First-principles data

[r2SCAN] GeS3 (Pna21): volumetric mass density = 2.72 g/cm3, cohesive energy E_c = 3.40 eV/atom; vs lab value: GeS3 (amorphous): density 2.5 g/cm³
[HSE06+SOC] In0.5625Ga0.4375P/GaP0.5625Sb0.4375 (substrate: GaAs(001)): ΔE_c (GaP0.5625Sb0.4375 relative to In0.5625Ga0.4375P) = 0.255 eV, ΔE_v (In0.5625Ga0.4375P relative to GaP0.5625Sb0.4375) = -0.746 eV, calculated band gap of In0.5625Ga0.4375P = 1.835 eV, calculated band gap of GaP0.5625Sb0.4375 = 1.343 eV
[r2SCAN+SOC] VRh2Au2 (I4/mmm): spin magnetization μ₀M = 0.13 T
[r2SCAN] PbAlF5 (I4/m): density of states effective mass for electrons = 0.89 m₀, N_c at 300 K = 2.1e+19 per cm³, energy difference between the first and second conduction bands = 0.09 eV, effective mass (holes) = 5.5 m₀, hole DOS effective mass = 11 m₀, N_V (300 K) = 9e+20 per cm³
[HSE06+BSE] C6H8N10O10 (P-1): electron–hole binding energy of the lowest direct excitonic state = 2.723 eV, first bright exciton energy E_X = 2.509 eV
[r2SCAN shifted to the HSE06 gap] Ag2Pd(SO4)2 (P-1): long-wavelength index of refraction = 1.84, electronic dielectric constant = 3.40, index of refraction at 589 nm = 1.91, birefringence in the long-wavelength limit = 0.237, birefringence Δn at 589 nm = 0.320, V-number = 13
[HSE06] HfZrO4 (Pc), La_Hf–Sc_Hf complex, ordered alloy (remark: the host may rearrange around La_Hf–Sc_Hf(0)): (0/-2) defect level above the top of the valence band = 1.30 eV, (0/-2) defect level below the bottom of the conduction band = 4.28 eV
[HSE06] Hf2SnSb3 (P-4m2): cell volume per atom = 24 Å^3/atom
[r2SCAN+rVV10] Ho2O3(110) covered by YAlO3(001): W_sep = 2.20 J/m^2, minimum interfacial distance = 2.15 Å, interfacial dipole energy = 2.03 eV
[r2SCAN] χ-phase Zr5Re24: avg. Bader charge (Zr) = 1.65 e, avg. Bader charge (Re) = -0.34 e
[r2SCAN] K2Cr2US6 (C2/m): energy above the hull (EAH) = 19 meV per atom, cohesive energy E_c = 4.33 eV/atom, volumetric mass density = 3.86 g/cm3, formation energy with SOC = -1.437 eV/atom
[r2SCAN with HSE06 band edges] rhombohedral AgBiSe2 (R-3m), Se_Bi center, in the growth environment that most promotes this defect: formation energy ΔE_f with the Fermi level at the center of the bandgap = 1.07 eV
[HSE06] NbSiAs (P4/nmm), constrained to the NbSiSb lattice: lowest q = 0 optical phonon frequency ν_opt (minus sign if imaginary) = 87.68 cm^-1
[HSE06] PbSe (R3m): calculated minimum vertical band gap = 2.194 eV; vs lab value: PbSe (rocksalt, Fm-3m): smallest direct gap 0.29 eV (300 K)
[r2SCAN+U shifted to the HSE06 gap] CsK2Mn3(P2O7)2Cl (P2/c): refractive index nearly perpendicular to (100) at a wavelength of 589 nm = 1.62, refractive index n for 589 nm light polarised at 10° to the c axis = 1.63, refractive index for 589 nm light polarised parallel to the b-axis = 1.65
[r2SCAN with HSE06 band edges] AgGeSiP3 (Cm), Sr on Ag's site (remark: further charges may be stable): (+1/-1) defect level above the top of the valence band = 0.10 eV, (+1/-1) defect level below the bottom of the conduction band = 0.22 eV
[r2SCAN+rVV10] Cr(110) in contact with tetragonal zirconia-type ZrO2(101) (remark: this method failed a lab check: a work of adhesion's change between two substrates): contact angle (CA) = 108 °
[r2SCAN+SOC] CaAgP (P-62m) (remark: The undoped crystal's own electrons and holes change the coefficient by 10 μV/K or more up to 10¹⁸ per cm³ at 300 K, up to 10¹⁹ at 600 K and up to 10¹⁹ at 900 K, and the second set's often at heavier doping and lower temperature too. Those values hang on the gap, and on giving electrons and holes the same relaxation time. r2SCAN usually makes a gap too narrow. HSE06 gives these bands a gap of 0.18 eV): intrinsic Seebeck coefficient at 300 K = 15 uV/K, intrinsic Seebeck coefficient at 600 K = 16 uV/K, intrinsic Seebeck coefficient at 900 K = 14 uV/K
[PBEsol] Mn6Cu5AuGa6 (C2/m), close pair: shortest Au–Au distance = 3.550 Å
[r2SCAN] Y3Rh2Sn3 (P-62m): partial DOS of Y 4d states at E_F per eV and Y atom = 0.53, partial DOS of Rh 4d states at E_F per eV and Rh atom = 0.41, partial DOS of Sn 5s states at E_F per eV and Sn atom = 0.049, partial DOS of Sn 5p states at E_F per eV and Sn atom = 0.44
[r2SCAN+U] LiBiCu2O4 (P4/nmm): zz component of the O electric-field-gradient tensor in its principal axis system = -5.88 ×10²¹ V/m², asymmetry parameter η of the O EFG tensor = 0.27, absolute value of the nuclear quadrupole coupling constant of oxygen = 3.64 MHz, highest nuclear quadrupole resonance frequency of oxygen = 1.08 MHz
[r2SCAN+rVV10] BiOS (P2): enthalpy of formation = -1.0 eV/atom
[r2SCAN] GaAl4P5 (R3m): lowest q = 0 optical phonon frequency ν_opt (minus sign if imaginary) = 68.26 cm^-1, average lattice thermal conductivity at 300 K = 52.72 W/(m K), basal-plane (⊥ c) lattice thermal conductivity at T = 300 K = 63.66 W/(m K), average lattice thermal conductivity of the isotopically pure crystal at 300 K = 53.43 W/(m K)
[r2SCAN+U] MnPdTeO6 (P-31c), at 600 K: phonon frequency below which 50% of the heat is carried = 80 cm^-1, phonon frequency below which 90% of the heat is carried = 189 cm^-1
[r2SCAN+U] Be2MnCl6 (C2/c): energy separation to the next valence band of the same spin = 0.09 eV
[r2SCAN+rVV10] SnGeTe2 (Pnma), (001)-oriented surface, Ge-terminated, with Te beneath: work of cleavage = 15.3 meV/Å^2, scalar surface stress ½ Tr f (positive if tensile) = 0.1 N/m
[r2SCAN] RbCN5O2 (Cc): cell volume per atom = 15 Å^3/atom; vs lab value: volume 14.79 Å³/atom (100 K, diffraction)
[r2SCAN] Ti2Mn2Fe2GeSi (P-4m2): bare Drude plasma energy = 2.91 eV, lowest of the three principal unscreened plasma energies = 2.72 eV, energy of the lowest plasmon mode = 18.83 eV, solar absorptance α_s (opaque) = 48 %, visible light transmittance of a 10 nm film = 21 %, energy width ΔE of the hyperbolic window = 0.00 eV
[r2SCAN+rVV10] NiCoSe2 (P-4m2): m(Ni) = 0.05 μB
[r2SCAN] InMoN2 (P-3): net magnetization = 0.0 μB/atom
[PBEsol] MoAl (Fd-3m): lowest q = 0 optical phonon frequency ν_opt (minus sign if imaginary) = 191.2 cm^-1, electron mean free path at 300 K = 11.48 nm
[r2SCAN+rVV10] PbGe3Se4 (Pm): avg. Bader charge (Pb) = 0.91 e, avg. Bader charge (Ge) = 0.67 e, avg. Bader charge (Se) = -0.73 e